| compound | symmetry | case | method | atomic volume [Å3/atom] | observed |
|---|---|---|---|---|---|
| BiCrS₂ | P2₁/m | - | r2SCAN+rVV10 | 21.5 | - |
| C₁₀H₆Cl₂AuI₄N₂ | P1̄ | - | r2SCAN+D3(BJ) | 17.8 | - |
| NbWMo₂Co₁₂ | P6̄m2 | - | PET-OMat-S (machine-learned potential) | 11.6 | - |
| Mg₂Zn₂SSe₃ | R3m | - | r²SCAN | 23.5 | - |
| C₁₂H₁₂O₃S | P1̄ | - | r2SCAN+rVV10 | 9.6 | - |
| LaScPt₂Zn | F222 | - | PET-OMat-S (machine-learned potential) | 21.2 | - |
| rock-salt SrS | Fm-3m | +1.6% uniaxial strain along [111] | AM05 | 27.4 | unstrained SrS (Fm-3m): volume 27.26 Å³/atom (diffraction) |
| Cu₃SiO₄ | Cccm | - | r2SCAN+U | 12.6 | - |
| MgNiRh4Al2 | P4/mmm | - | r²SCAN | 13.3 | - |
| NdTeF | P4/nmm | - | r²SCAN | 22.4 | - |
| In₃GaTeS₃ | Pm | - | optB88-vdW | 26.1 | - |
| YPS | Pnma | - | r²SCAN | 20.0 | - |
| NaLa3GeS7 | P63 | - | r²SCAN | 23.3 | - |
| Sn₄GeSi₃ | Cm | - | LDA | 26.2 | - |
| Sc₂Fe₃Al | P6₃/mmc | - | r²SCAN | 15.3 | - |
| Mg₃RuRh₂Sn₃ | P6̄2m | - | r²SCAN | 17.9 | - |
| Li₂Ga₃SbO₈ | R3̄m | - | r²SCAN | 10.5 | - |
| C₇H₇BrN₂S | P1̄ | - | optPBE-vdW | 12.1 | volume 11.90 Å³/atom (100 K, diffraction) |
| Mg₂GaPN₄ | Pmn2₁ | - | r²SCAN | 11.0 | - |
| ZrTa₂ | I4/mmm | - | PBEsol | 19.1 | - |
| Mg₉InAl₂ | P4/mmm | - | SG4 | 21.1 | - |
| ZrFeP | Pnma | - | r²SCAN | 13.8 | - |
| KSmSe₄ | P4/nbm | - | r2SCAN+rVV10 | 27.1 | - |
| YNbN2 | P-6m2 | - | PBEsol | 12.0 | - |